Calculated properties

PtSn2 (110) [Fm-3m]/TiSi (001) [Pnma] interface by r2SCAN+rVV10 => work of separation 1.79 J/m², shortest distance across 2.45 Å, contact potential 0.545 eV
YTi(PO4)2 [C2, no. 5] by r2SCAN+U => energy above hull 44 meV/atom, density 3.76 g/cm³
Ba3ZrRu2O9 [P6_3/mmc, no. 194], point defect Mo_Ru, 1 of 4 replaced by DFT-r2SCAN => spin polarisation near the Fermi level -47.14 %
barium hexathiohypodiphosphate (Ba2P2S6) [P2_1/c, no. 14] by r2SCAN+rVV10 => rms displacement at 298 K (Ba, a) 0.119 Å, rms displacement at 298 K (Ba, b) 0.133 Å, rms displacement at 298 K (Ba, c) 0.113 Å, rms displacement at 298 K (P, a) 0.103 Å, rms displacement at 298 K (P, b) 0.110 Å, rms displacement at 298 K (P, c) 0.098 Å
C7H4I2Se [P2_1/m, no. 11], lattice parameters set to C7H4Br2Se values by rVV10 => computed band gap 0.50 eV
amorphous silicon magnesium aluminum oxide (Mg/(Si+Mg+Al) = 0.28, Al/(Si+Mg+Al) = 0.11) by r2SCAN+rVV10 (remark: a learned potential made the glass) => mean Born charge (Al) 2.70 e, mean Born charge (Mg) 2.04 e, mean Born charge (O) -1.67 e, mean Born charge (Si) 3.13 e
L21 ScAu2In by DFT-r2SCAN => volume 19.1 Å³/atom; vs observed: volume = 18.73 Å³/atom (diffraction)
ordered In0.75Ga0.25S [Cm, no. 8], ε_biax = -2% in the (100) plane by r2SCAN+D3(BJ) => lattice constant a 16.44 Å, lattice constant b 3.715 Å, lattice constant c 6.465 Å, density 4.603 g/cm³, mean distance to the nearest neighbour 2.427 Å, shortest distance from In to its first shell of neighbours 2.473 Å
TiNb2B2 [P4/mbm, no. 127] by DFT-r2SCAN => plasma energy (a) 4.3 eV, plasma energy (c) 4.8 eV
PdGaIn4 [P4/mmm] by DFT-PBEsol => volume 22.7 Å³/atom
Li3CuCl6 [Cmc2_1, no. 36] by DFT-r2SCAN => energy above hull 96 meV/atom, cohesive energy 3.03 eV/atom, density 2.10 g/cm³
Rb2ZrClI3Br2 [Cm, no. 8], +3% axial strain in the [001] direction by DFT-r2SCAN => energy relative to the unstrained cell 1.632 meV/atom, uniaxial stress, positive in tension 0.414 GPa
CaRu2GeP [I4mm] by DFT-r2SCAN => nearest neighbours (Ru–P) 2.31 Å, nearest neighbours (Ru–Ge) 2.44 Å, nearest neighbours (Ca–Ru) 3.17 Å
titanium disilicide (TiSi2) [Fddd, no. 70], diffusion of titanium-site silver via titanium vacancies, C54 by DFT-r2SCAN => migration barrier (along [0 1 1]) 4.33 eV, top of the highest hop in which the guest moves 1.32 eV, upper bound on the migration barrier (in all three dimensions) 4.34 eV
cubic silver(I) molybdate by DFT-r2SCAN => highest NQR line (O) 0.536 MHz
RbMoTeO6 [P-31m] by PBEsol+DMFT => largest lasting moment of a d shell in the paramagnet 0.458 μB, largest instantaneous moment of a d shell 1.613 μB, mass enhancement of the quasiparticles 1.519